Computed values

## Cs2CeBr2Cl4 (I4/mmm)
r2SCAN+rVV10 results
energy above hull: 7 meV/atom
cohesive energy: 3.85 eV/atom
density: 3.86 g/cm³

## tetragonal Cu$_2$CoSiSe$_4$ (I-42m, #121)
BEEF-vdW results
remark: not the ground state
volume: 21.7 Å³/atom

## corundum-type iridium sesquioxide
derived from VASP (r2SCAN) and from the RPA on formation and cohesion (on r2SCAN's orbitals) results
disagreement between the RPA's formation energy and the functional's: 0.07 eV per atom

## monoclinic GeSi$_{14}$C$_{15}$ (Cm, #8), B$_{\mathrm{C}}$
the study of a defect (r2SCAN+rVV10, against HSE06's band edges) results
defect's formation energy in mid-gap, under the growth that favours it: 1.90 eV

## monoclinic nickel manganese selenide (NiMn$_2$Se$_3$) (P2$_1$/m, #11)
r2SCAN+rVV10 results
energy of formation: -0.64 eV/atom

## cubic barium scandium oxide (BaScO$_3$) (Pm-3m, #221)
r²SCAN results
shear modulus: 50 GPa
Young's modulus: 133 GPa

## monoclinic Ca$_3$PtAl$_3$ intermetallic (C2/m, #12)
r²SCAN results
bulk modulus: 48 GPa

## tetragonal ordered Cd$_{0.25}$Hg$_{0.25}$Zn$_{0.5}$Te (P-42m, #111)
DD-RSH-CAM results
calculated band gap: 1.47 eV

## double perovskite lanthanum magnesium titanate, La$_{\mathrm{Mg}}$, optimal growth conditions for forming the defect
r2SCAN with HSE06 band edges results
remark: further charges may be stable
formation energy with Fermi level at valence band top (charge +1): -1.45 eV

## FeF$_2$(101) deposited on SiS$_2$(100)
r2SCAN+rVV10 results
work of separation: 0.24 J/m²
shortest distance across: 2.69 Å
interface dipole: 0.82 eV

## tetragonal Sc$_5$NiIn$_4$ intermetallic (P4/mmm, #123)
r²SCAN results
resistivity times mean free path along worst axis: 21.8 ×10⁻¹⁶ Ω m²
spin polarisation of current: -7 %

## trigonal PrRb$_2$Te$_2$Br (P-3m1, #164)
r2SCAN+rVV10 results
density: 4.52 g/cm³
energy above competing phases: 4 meV/atom

## trigonal ordered Mg$_{0.25}$Zn$_{0.75}$Se$_{0.5}$Te$_{0.5}$ (P3m1, #156)
vdW-DF-cx results
energy of formation: -0.55 eV/atom

## CaCu2S2 (P-3m1)
r2SCAN+rVV10 results
volume: 16.9 Å³/atom

## tetragonal ScAu$_2$ intermetallic (I4/mmm, #139)
r²SCAN results
plasma energy (a): 4.8 eV
plasma energy (c): 4.2 eV

## C18H16BrN (P-1)
r2SCAN+rVV10 results
elastic constant (C44): 2.4 GPa
elastic constant (C55): 6.4 GPa
elastic constant (C66): 3.8 GPa
elastic constant (C14): 0.0 GPa
elastic constant (C15): 2.6 GPa
elastic constant (C16): -0.5 GPa

## YAg(SO4)2 (R-3)
r²SCAN results
quadrupole coupling size (S): 5.46 MHz
highest NQR line (S): 2.73 MHz

## orthorhombic SnBa$_4$SbO (Cmcm, #63)
r2SCAN+rVV10 results
site moments (Sn): 0.38 μB

## trigonal barium lanthanum platinum arsenide (BaLaPt$_2$As$_2$) (P-3m1, #164)
r²SCAN results
reflectance (450 nm): 28 %
reflectance (550 nm): 34 %
reflectance (633 nm): 44 %
reflectance (650 nm): 45 %

## monoclinic Co$_2$O$_5$P (C2/c, #15)
r2SCAN+U results
energy above hull: 20 meV/atom
density: 4.39 g/cm³

## triclinic NpAgH$_2$Cl$_8$ (P-1, #2)
r2SCAN+rVV10 results
energy above hull: 17 meV/atom
cohesive energy: 3.19 eV/atom
density: 3.62 g/cm³
formation energy with spin-orbit coupling: -1.258 eV/atom

## Hf$_{0.111}$Zr$_{0.889}$Se$_2$ (P-3m1, #164), random alloy
r2SCAN+rVV10 results
mixing energy: 0.2 meV/atom
interaction parameter: 0.005 eV per shared site
density: 5.60 g/cm³
volume above Vegard's law: 0.0 %

## TiMoP2 (Imm2)
r²SCAN results
resistivity times mean free path along worst axis: 176 ×10⁻¹⁶ Ω m²

## MgZnTe2 (Cm), electrons
HSE06+SOC results
Seebeck coefficient at 600 K (doping 1e+18 per cm³): -374 μV/K
Seebeck coefficient at 600 K (doping 1e+19 per cm³): -194 μV/K
Seebeck coefficient at 600 K (doping 1e+20 per cm³): -103 μV/K

## monoclinic Pd$_5$AuAgIn$_5$ intermetallic (Cm, #8), (100) biaxial strain, ε = -0.5%
WC results
density of states within about 0.4 eV of the Fermi level: 0.377 states/eV per atom

## cubic lead(II) fluoride
BEEF-vdW results
isotropic shear modulus: 21.8 GPa
isotropic Young's modulus: 58.5 GPa
isotropic Poisson's ratio: 0.339
elastic constant C11: 96.3 GPa
elastic constant C12: 42.8 GPa
elastic constant C13: 42.8 GPa
measured: shear modulus = 22.97 GPa (fluorite, 300 K, Hill average of single-crystal elastic constants, ultrasonic pulse), Young's modulus = 60.6 GPa (β), Poisson's ratio = 0.334 (fluorite, 298 K, Hill average of single-crystal elastic constants, resonance), C11 = 88.8 GPa (fluorite, single crystal), C12 = 47.2 GPa (cubic, single crystal, 300 K)

## Mg2NiTi5N8 (C2/m)
r²SCAN results
largest atomic moment: 1.50 μB
magnetisation: 0.00 T
size of the spin polarisation at Fermi level: 0.00 %
lead of parallel spins over the best other order: -4 meV per magnetic atom

## trigonal AlSiO$_3$ (P-31m, #162)
r²SCAN results
shear modulus: 82 GPa
Young's modulus: 208 GPa

## tetragonal potassium calcium arsenide (KCaAs) (P4/nmm, #129)
HSE06 results
calculated band gap: 2.07 eV

## tetragonal tantalum molybdenum nitride (TaMoN) (P4/nmm, #129), (110) surface, 4.3 Å slab
GGA-PBEsol results
work function: 3.88 eV

## trigonal CeCm$_2$O$_6$ (P-3m1, #164)
r²SCAN results
net moment: 12 μB per formula unit
magnetisation: 1.17 T
spin polarisation at Fermi level: 100 %

## hexagonal calcium silver arsenide (CaAgAs) (P-62m, #189)
r²SCAN results
volume: 21.4 Å³/atom
measured: volume = 21.32 Å³/atom (diffraction)